Computed values

Ti3Fe4Pd2Ga3 [P-3m1, no. 164]
functional: DFT (r2SCAN)
largest atomic moment: 2.28 μB
magnetisation: 0.00 T
size of the spin polarisation at Fermi level: 0.0 %
lead of parallel spins over the best other order: -15 meV per magnetic atom

BaFe2O4 (barium monoferrite) [P-31m, no. 162]
functional: r2SCAN+U
largest atomic moment: 3.64 μB
magnetisation: 0.00 T
lead of parallel spins over the best other order: -326.7 meV per magnetic atom
lab value: BaFe2O4 (gamma, stuffed tridymite, orthorhombic Cmc2_1, Cmc21): ordered moment 3.74 μB (for Fe, 300 K, neutron powder diffraction)

NpO2 (neptunium dioxide) [Fm-3m, no. 225]
functional: DFT (r2SCAN)
largest atomic moment: 2.69 μB
magnetisation: 0.87 T
lead of parallel spins over the best other order: 11.6 meV per magnetic atom

Ba5PdSn4 [P-1, no. 2]
functional: DFT (r2SCAN)
largest atomic moment: 0.02 μB
magnetisation: 0.01 T
size of the spin polarisation at Fermi level: 1 %

AgCoBr3 [R3c, no. 161]
functional: r2SCAN+U+rVV10
largest atomic moment: 2.64 μB
magnetisation: 0.00 T
lead of parallel spins over the best other order: -46 meV per magnetic atom

CrV4O6 [P1, no. 1]
functional: hybrid DFT (HSE06)
largest atomic moment: 2.41 μB
magnetisation: 0.00 T
lead of parallel spins over the best other order: -232 meV per magnetic atom

SrNi3 [R-3m, no. 166]
functional: DFT (r2SCAN)
remark: the magnetic order is undecided
largest atomic moment: 0.44 μB
magnetisation: 0.14 T
size of the spin polarisation at Fermi level: 36 %
lead of parallel spins over the best other order: 0.0 meV per magnetic atom

Ni(NH3)2I2 (diamminenickel(II) iodide) [Imm2, no. 44]
functional: r2SCAN+rVV10
largest atomic moment: 1.35 μB
magnetisation: 0.00 T
lead of parallel spins over the best other order: -220 meV per magnetic atom

KFe3O5 [R32, no. 155]
functional: r2SCAN+U
largest atomic moment: 3.97 μB
magnetisation: 0.00 T
lead of parallel spins over the best other order: -255 meV per magnetic atom

LiCaTiF6 [P-31c, no. 163]
functional: DFT (r2SCAN)
largest atomic moment: 0.71 μB
magnetisation: 0.10 T
lead of parallel spins over the best other order: 0.0 meV per magnetic atom

Na2FeSe2 [Ibam, no. 72]
functional: DFT (r2SCAN)
largest atomic moment: 3.33 μB
magnetisation: 0.00 T
lead of parallel spins over the best other order: -11 meV per magnetic atom

Cs3CuO3 [Imm2, no. 44]
functional: DFT (r2SCAN)
largest atomic moment: 0.76 μB
magnetisation: 0.00 T
lead of parallel spins over the best other order: -1 meV per magnetic atom

MgTi6Al [P-6m2]
functional: DFT (r2SCAN)
largest atomic moment: 0.58 μB
magnetisation: 0.01 T
size of the spin polarisation at Fermi level: 1 %

BeMnAl2O6 [Pmn2_1, no. 31]
functional: r2SCAN+U
remark: the magnetic order is undecided
largest atomic moment: 2.54 μB
magnetisation: 0.00 T

MnFeO3(OH) [Pmn2_1, no. 31]
functional: r2SCAN+U
largest atomic moment: 3.93 μB
magnetisation: 0.00 T
lead of parallel spins over the best other order: -60 meV per magnetic atom

LiFeN [Pmma, no. 51]
functional: DFT (r2SCAN)
largest atomic moment: 2.32 μB
magnetisation: 0.00 T
size of the spin polarisation at Fermi level: 0.0 %

CaAcV2O6 [Pmc2_1, no. 26]
functional: DFT (r2SCAN)
remark: the magnetic order is undecided
largest atomic moment: 1.08 μB
magnetisation: 0.00 T
size of the spin polarisation at Fermi level: 0.0 %
lead of parallel spins over the best other order: -40 meV per magnetic atom

CoPd2S4 [Fd-3m, no. 227]
functional: DFT (r2SCAN)
largest atomic moment: 1.65 μB
magnetisation: 0.10 T
size of the spin polarisation at Fermi level: 70 %
lead of parallel spins over the best other order: 6 meV per magnetic atom

CeNiSn [Pnma, no. 62]
functional: DFT-PBE
largest atomic moment: 0.48 μB
magnetisation: 0.00 T
size of the spin polarisation at Fermi level: 0.0 %
lead of parallel spins over the best other order: -8 meV per magnetic atom

Np3Zr3Ru4Pb2 [P4/mmm, no. 123]
functional: DFT-PBE
largest atomic moment: 4.29 μB
magnetisation: 0.12 T
size of the spin polarisation at Fermi level: 39 %
lead of parallel spins over the best other order: -25 meV per magnetic atom

Ta2V3Ga [Cm, no. 8]
functional: DFT (r2SCAN)
remark: the magnetic order is undecided
largest atomic moment: 0.31 μB
magnetisation: 0.00 T
size of the spin polarisation at Fermi level: 0.0 %
lead of parallel spins over the best other order: -0.8 meV per magnetic atom

CrFeRhGe [F-43m, no. 216]
functional: DFT (r2SCAN)
largest atomic moment: 2.72 μB
magnetisation: 0.00 T
size of the spin polarisation at Fermi level: 0.0 %
lead of parallel spins over the best other order: -158 meV per magnetic atom
lab value: CrFeRhGe (alloy, Fm-3m): saturation moment per atom 0.725 μB (3 K, saturation magnetisation from M-H curve)

CeScS2 [R-3m, no. 166]
functional: DFT-PBE
largest atomic moment: 0.76 μB
magnetisation: 0.00 T
size of the spin polarisation at Fermi level: 0.0 %
lead of parallel spins over the best other order: -2 meV per magnetic atom

NaFe2O3 [C2, no. 5]
functional: r2SCAN+U
largest atomic moment: 3.88 μB
magnetisation: 0.00 T

Ba2Mn2SnAs4 [P-4m2, no. 115]
functional: DFT (r2SCAN)
largest atomic moment: 3.93 μB
magnetisation: 0.00 T
lead of parallel spins over the best other order: -446 meV per magnetic atom

Cs3MnS4 [I-43m, no. 217]
functional: DFT-PBE
largest atomic moment: 1.62 μB
magnetisation: 0.00 T
lead of parallel spins over the best other order: -4 meV per magnetic atom

AgPbCuMn2Te4 [Fmm2, no. 42]
functional: DFT (r2SCAN)
largest atomic moment: 4.28 μB
magnetisation: 0.00 T
lead of parallel spins over the best other order: -71.8 meV per magnetic atom

Y3CdC [Pm-3m, no. 221]
functional: r2SCAN+rVV10
largest atomic moment: 0.19 μB
magnetisation: 0.10 T
size of the spin polarisation at Fermi level: 76 %

Nb3Mn2Ge3O [P6_3/mcm, no. 193]
functional: DFT (r2SCAN)
largest atomic moment: 3.26 μB
magnetisation: 0.00 T
size of the spin polarisation at Fermi level: 0.0 %
lead of parallel spins over the best other order: -6.2 meV per magnetic atom

Gd3Si2O6Cl5 [C2/m, no. 12]
functional: DFT (r2SCAN)
remark: the magnetic order is undecided
largest atomic moment: 6.89 μB
magnetisation: 0.00 T
lead of parallel spins over the best other order: -1 meV per magnetic atom

EuZr(BO3)2 [P6_3/m, no. 176]
functional: DFT (r2SCAN)
remark: the magnetic order is undecided
largest atomic moment: 6.77 μB
magnetisation: 0.67 T
lead of parallel spins over the best other order: 0.0 meV per magnetic atom

LaMnSb2 [P4/nmm, no. 129]
functional: r2SCAN+rVV10
largest atomic moment: 4.15 μB
magnetisation: 0.00 T
size of the spin polarisation at Fermi level: 0.0 %
lead of parallel spins over the best other order: -1 meV per magnetic atom